crystal, symmetry, system, theory, remark, result, experiment
thallium manganese rhodium selenide TlMnRhSe3, No. 63, -, r2SCAN, -, E_f -0.58 eV per atom, -
rock-salt TiC, -, -0.5% axial strain in the [111] direction, PET-MAD-S 1.6 (machine-learned potential), -, volume per atom 10.2 Å³/atom, unstrained TiC (Fm-3m): volume 10.13 Å³/atom (diffraction)
Cs2Mg3W4O16, I-42d, -, r2SCAN, -, electronic contribution to the dielectric constant 2.55; lowest Γ-point optical vibrational wavenumber 17 cm⁻¹; highest phonon frequency at Γ with the non-analytical term correction 1002 cm⁻¹, -
corundum-type In2O3, R-3c, -, PBE, doubtful, static relative permittivity 13.8, -